Calculated properties

r²SCAN+rVV10 gives C16H11Cl2NO4 (space group No. 2) a mean atomic volume of 10.5 Å3/atom. rev-vdW-DF2 gives LaCoGe3 (space group I4mm) a mean atomic volume of 18.6 Å3/atom. Experiment gives it a volume of 18.67 Å³/atom (diffraction). r²SCAN gives ZrTi2Rh4As4 (space group No. 6) a mean atomic volume of 16.5 Å3/atom. rev-vdW-DF2 gives gallium monoselenide (space group No. 187) a mean atomic volume of 25.0 Å3/atom. When it is measured, the volume is 24.14 Å³/atom (diffraction).